| Compound | Symmetry | Case | experiment | Theory | Remark | Result |
|---|---|---|---|---|---|---|
| ordered In0.8Ga0.2P | No. 82 | -3% strain applied along the [100] axis | - | DFT (r2SCAN) | - | energy difference ΔE with respect to the unstrained lattice 5.188 meV atom⁻¹; uniaxial stress σ (positive in tension) -2.188 GPa |
| Mn1 Nb3 S6 | No. 182 | (10-11)-oriented surface, terminated by S over Nb, S, S, Nb, S, S, Nb, S and Mn and, on the other side, terminated by S over Nb, S, S, Nb, S and Mn | - | DFT (r2SCAN) | - | avg. surface energy γs 1.34 J/m2; mean tensile surface stress τ (in-plane average) 0.2 N/m |
| Cd1 Pb1 Sn2 Te4 | No. 12 | - | - | r²SCAN+SOC | - | computed band gap 0.00 eV |
| Co1 Fe2 Se4 | No. 12 | isolated Si impurity | - | DFT (r2SCAN) | it replaces Fe; with a chemical potential of -0.56 eV for the replaced atom | heat of solution ΔH_sol from the pure element -0.10 eV |
| Cs5TaO4Cl2 | Amm2 | - | - | r²SCAN+rVV10 | - | energy above the hull (EAH) 62 meV atom⁻¹; cohesion energy 4.56 eV/atom; density 4.64 g/cm3; ΔHf (incl. SOC) -2.370 eV/atom |
| bunsenite (nickel oxide) | - | (001)-plane biaxial strain: +0.8% | - | rigid-ion Morse (force field) | not the ground state | lowest zone-center optical phonon frequency (negative if imaginary) 326.6 cm⁻¹ |
| Fe1 Ru4 Ti5 | No. 123 | - | - | DFT (r2SCAN) | - | B0 212 GPa |
| Rb2SiH6 | Fm-3m | -1% biaxial strain in the (111) plane | - | hybrid DFT (HSE06) | - | electron band mass 0.44 mₑ |
| kesterite CZTSe | - | -1% strain applied along the [001] axis | unstrained Cu2ZnSnSe4 (I-42m): volume 22.93 Å³/atom (diffraction) | PET-OMAD-S (machine-learned potential) | - | volume per atom 22.6 Å^3/atom |
| NdPO4 | P21/c | - | - | DFT (r2SCAN) | - | average Bader charge of Nd 2.36 e; average Bader charge of P 3.88 e; average Bader charge of O -1.56 e |
| Pd1 S3 Sn4 | No. 6 | - | - | r²SCAN+rVV10 | - | CIELAB lightness 75; redness (a*) -3; color parameter b* 3; chroma C* 4 |
| Au1 Pt3 Sn6 | No. 166 | - | - | DFT (r2SCAN) | - | modulus of rigidity 27.2 GPa; Young's modulus E 75.0 GPa; transverse contraction ratio 0.38; density 11.1 g/cm3; hydrostatic bulk modulus 104 GPa; A^U 1.0 |
| Ag5 Ba2 La1 S6 | No. 12 | barium-on-silver antisite defect (Ba_Ag), on the 4i (0.36, 0, 0.04) site | - | r²SCAN with HSE06 band edges | - | (+1/0) thermodynamic transition level above the valence band edge 2.21 eV; (+1/0) thermodynamic transition level below the conduction band edge 0.04 eV |
| Ba2 Bi1 Co1 O5 | No. 36 | - | - | hybrid DFT (HSE06) | - | computed band gap 2.61 eV |
| Pd2 Sn1 Sr2 | No. 15 | - | - | DFT (r2SCAN) | - | width of the energy range where the principal components of Re ε differ in sign 0.00 eV; avg. Im ε_inter for λ from 800 to 2500 nm 26 |
| Ag (111) bonded to Sr-ended SrZrO3 (010) | - | - | - | r²SCAN+rVV10 | this method failed a lab check: a work of adhesion's change between two substrates | interfacial work of separation 0.71 J/m2; W_adh (upper limit 2 × metal surface energy) 0.71 J/m2; equilibrium contact angle 115 deg |
| Zr3CuO | Cmcm | - | - | DFT (r2SCAN) | - | elastic modulus c11 257 GPa; elastic modulus c12 108 GPa; elastic modulus c13 94.0 GPa; elastic modulus c22 221 GPa; elastic modulus c23 104 GPa; elastic modulus c33 266 GPa |
| In1 Mn1 Ni4 | No. 216 | - | - | DFT (r2SCAN) | - | CIELAB lightness 81; redness (a*) 0.00; color parameter b* 2; chroma C* 2 |
| C2 Hf1 Ta1 V1 | No. 160 | (11-20)-oriented surface, 9.3 Å thin film | - | HSE03 | - | DOS within ~0.2 eV of EF 0.346 states/eV per atom |
| Cr2 La2 N1 Si2 | No. 12 | - | - | r²SCAN + SOC | - | anisotropy constant K 0.17 MJ/m³; magnetic anisotropy energy (MAE) 0.067 meV per magnetic atom |
| Cr1 Ir2 Ni1 | No. 139 | - | - | r²SCAN + SOC | - | anisotropy constant K -1.95 MJ/m³; magnetic anisotropy energy (MAE) -0.32 meV per magnetic atom; spin magnetisation 0.11 T |
| Y2O3 | P21/m | - | - | DFT (r2SCAN) | - | nearest-neighbour Y–O distance 2.20 angstrom |
| HgSnCl2 | R-3m | - | - | r²SCAN+rVV10 | - | energy above the hull (EAH) 173 meV atom⁻¹; cohesion energy 2.45 eV/atom; density 4.99 g/cm3; ΔHf (incl. SOC) -0.709 eV/atom |
| γ-gallium selenide | - | iridium-for-selenium substitution (Ir_Se) (site 1 of 2), 1 out of 14 | undoped GaSe (R3m): band gap 2.0 eV | hybrid DFT (HSE06) | - | computed largest eigenvalue gap in the neighborhood of the Fermi level 1.495 eV; computed E_gap (HOMO-LUMO) 0.000 eV |